First-principles data

compound & space group & method & V/N [Å³ per atom] & expt. \\
\hline
cubic Ca1 Fe1 Nb1 O6 Sr1 & F-43m, No. 216 & r2SCAN+U & 12.4 & - \\
CuSe2 & P63/mmc & PBEsol & 20.1 & CuSe2 (Pnnm): volume 19.43 Å³/atom (diffraction) \\
C7H8ClNOZn & P212121 & r2SCAN+rVV10 & 10.5 & - \\
NiInO3 & Pnma & r2SCAN+U & 10.2 & - \\
SmTe3 & Cmcm & r2SCAN+rVV10 & 30.7 & - \\
triclinic Ba1 In1 & P-1, No. 2 & PET-OMat-S (machine-learned potential) & 39.4 & - \\
Pd6Hg2Sb & Cmmm & r²SCAN & 17.4 & - \\
rhombohedral Al1 Ba2 Cu1 Zn6 & R-3m, No. 166 & r²SCAN & 21.7 & - \\